First-principles data

According to DFT (PBEsol), ScAuGe (F-43m, #216) has a volume of 19.8 Å³ per atom. Experimentally, ScAuGe (P63mc) has a volume of 18.34 Å³/atom (diffraction). According to DFT (PBE), ScTa4C5 (I4/m, #87) has a volume of 11.3 Å³ per atom.